DFT results

The (110) surface of InNi2Zr2 (P4/mbm, no. 127) (terminated by a half layer of In over Zr) was studied in r2SCAN, where its work function equals 4.12 eV.
Within r2SCAN, the Sb 3d core level of Ag3SbBr2F6 (C2/m, no. 12) (reference: antimony, in space group 166) is found to have a binding energy from the valence band top of 530.74 eV, a binding energy shift of 2.54 eV, an initial state part of the shift of 0.34 eV and a screening part of the shift of 2.20 eV.
Within r2SCAN, the (011) surface of indium oxyfluoride (Fddd, no. 70) (terminated by a half layer of F over O) is found to have a tensile surface stress averaged over directions of 3.6 N/m.
Cu_Zn-v_O in zinc oxide was studied in PBE0, where its binding energy (positive if they attract) (Cu_Zn(0) + v_O(+2) → Cu_Zn–v_O(+2)) equals 0.59 eV and its binding energy (positive if they attract) (Cu_Zn(0) + v_O(+1) → Cu_Zn–v_O(+1)) equals 0.91 eV.
Ba6STeSe4 (C2/m, no. 12) was studied in r2SCAN, where its lowest optical phonon at the zone centre (negative if imaginary) equals 61.86 cm⁻¹, its mean electronic relative permittivity equals 4.811 and its long-wavelength refractive index (mean over directions) equals 2.193.
Within r2SCAN, the (010) surface of La2Ca3Si4 (P2_1/c, no. 14) (terminated by CaLa over Si) is found to have an outer atoms move out from slab middle (Ca) of -0.08 Å and an outer atoms move out from slab middle (La) of -0.50 Å.
B4PAsSb2 (R3m) was studied in PET-OMAD-S+D3(BJ) (machine-learned potential) (remark: without LO-TO splitting), where its highest zone-center phonon frequency equals 775 cm⁻¹.
Within r2SCAN, ZnTi7 (I4/mmm, no. 139) is found to have a states at the Fermi level of 1.12 per eV per atom.
Within PBEsol+DMFT, PtFeSe4 (P2_1/c, no. 14) (on the lattice of FeNiSe4) is found to have a largest lasting moment of a d shell in the paramagnet of 0.311 μB, a largest instantaneous moment of a d shell of 1.615 μB and a mass enhancement of the quasiparticles of 1.185.
Within r2SCAN+rVV10, C8H10Cl3PTi (P-1) is found to have a mean electron effective mass of 21.00 electron masses.
LaCu2In (Fm-3m) was studied in r2SCAN, where its permittivity at 633 nm (ε1) equals -12 and its permittivity at 633 nm (ε2) equals 21.
Within r2SCAN, Hf2Ni5Cu2 (C2/m) is found to have a width of hyperbolic range of 0.00 eV and a mean interband ε2 from 800 to 2500 nm of 47.
Within r2SCAN, MoTaTi4 (C2/m, no. 12) is found to have a states at the Fermi level of 1.19 per eV per atom.
Within r2SCAN shifted to the HSE06 gap, Cu2Bi2O2TeS (P4mm, no. 99) is found to have a refractive index at 589 nm (across c) of 4.63 and a refractive index at 589 nm (along c) of 4.41.
beta-zirconium nitride bromide was studied in r2SCAN+rVV10, where its isochoric specific heat at 298 K equals 0.331 J/(g K).
Within harmonic phonons (r2SCAN+U, with PBEsol+U's Born charges), V2HfO6 (Pbcn, no. 60) (element: O) is found to have a lowest optical phonon at Γ (negative if imaginary) by r2SCAN+U of 76 cm⁻¹, a highest phonon at Γ without the LO shift by r2SCAN+U of 824 cm⁻¹, a lowest phonon among the waves that double the cell (negative if imaginary) by r2SCAN+U of 46 cm⁻¹, a most imaginary phonon (negative, or 0 if there is none) by r2SCAN+U of 0 cm⁻¹, a top of the phonon spectrum by r2SCAN+U of 825 cm⁻¹ and a mean phonon frequency by r2SCAN+U of 391 cm⁻¹.
VCs2F6 (Immm, no. 71) was studied in r2SCAN+U, where its electron density of states mass equals 13 m_e, its effective density of conduction states at 300 K equals 1.2e+21 per cm³, its distance to the next conduction band of its spin equals 0.00 eV, its distance to the conduction bottom of the other spin equals 0.72 eV, its hole density of states mass equals 18 m_e and its effective density of valence states at 300 K equals 1.9e+21 per cm³.
a TiSi/Si (110) Schottky junction, with Mg segregated at the interface was studied in r2SCAN with HSE06 band edges (remark: this method failed its lab check), where its electron barrier equals 0.33 eV and its hole barrier equals 0.79 eV.
a Nb5Si3/Si (100) Schottky junction, with W segregated at the interface was studied in r2SCAN, where its interface energy equals 1.45 J/m².
Within r2SCAN+rVV10 with HSE06 band edges, Li_Sr in MgCaSrSbAs (Cmc2_1, no. 36) is found to have a transition level above valence band (0/-1) of 0.05 eV and a transition level below conduction band (0/-1) of 1.51 eV.
Within r2SCAN, ThCrS3 (Pnma, no. 62) is found to have a bulk modulus of 80 GPa.
MnIn2O4 (Fd-3m) (at 600 K) was studied in r2SCAN+U, where its frequency below which heat is carried in 100 nm grains (50%) equals 72 cm-1 and its frequency below which heat is carried in 100 nm grains (90%) equals 181 cm-1.
Experiment gives CuInO2 (R-3m) a highest zone-centre phonon of 678 cm⁻¹ (3-layer polytype, powder, Raman). Within SOGGA, 3R-copper indium oxide (remark: without LO-TO splitting) is found to have a highest zone-center phonon frequency of 658 cm⁻¹.
W2Ni2CaSr3O12 (P1, no. 1) was studied in r2SCAN+U, where its gap slope with pressure equals -11.7 meV/GPa, its calculated gap slope with log volume equals 1.80 eV, its log moment slope with log volume equals -0.01 and its hydrostatic bulk modulus equals 155 GPa.
Al4PtB (I4_1/amd, no. 141) was studied in r2SCAN, where its interband ε2 (3 eV) equals 19 and its interband ε2 (5 eV) equals 11.
Within BEEF-vdW, Sn3MnV2Si3 (C2, no. 5) is found to have a density of states within about 0.4 eV of the Fermi level of 0.505 states/eV per atom, a spin polarisation near the Fermi level of -20.81 % and a largest spin moment on one atom of 1.677 μB.
manganese gallium selenide (I-42m, no. 121) (at 600 K) was studied in r2SCAN, where its frequency below which heat is carried (50%) equals 38 cm-1 and its frequency below which heat is carried (90%) equals 87 cm-1.
In the lab, Ca3Cu3P4O16 (P21/c) shows a Curie temperature of 0.8 K (3D ordering of ferrimagnetic chains with net moment). Ca3Cu3P4O16 (P2_1/c, no. 14) was studied in r2SCAN+U, where its Curie temperature equals 2.9 K, its mean field temperature equals 24 K, its Curie Weiss temperature equals -17 K and its magnon bandwidth equals 12 meV.
Within rSCAN, Sr2Cs4Cl4IBr3 (Amm2, no. 38) is found to have a mean electron effective mass of 0.39 electron masses.
Within r2SCAN, Zr4GaSi (I422) (at 6 GPa) is found to have a volume of 19.0 Å³ per atom.
ScTiNi2H6 (Amm2) was studied in r2SCAN, where its field gradient Vzz (Sc) equals -1.78 ×10²¹ V/m², its field gradient's asymmetry (Sc) equals 0.50, its quadrupole coupling size (Sc) equals 9.49 MHz, its highest NQR line (Sc) equals 1.98 MHz, its field gradient Vzz (Ti) equals 1.40 ×10²¹ V/m² and its field gradient's asymmetry (Ti) equals 0.52.
Within r2SCAN, Mn3Fe9Co (P1) is found to have an electrons per atom (filled shells, Mn 3d) of 5.7, a band centre from the Fermi level (filled shells, Mn 3d) of -2.58 eV, an electrons per atom (filled shells, Fe 3d) of 6.8, a band centre from the Fermi level (filled shells, Fe 3d) of -2.43 eV, an electrons per atom (filled shells, Co 3d) of 7.7 and a band centre from the Fermi level (filled shells, Co 3d) of -2.75 eV.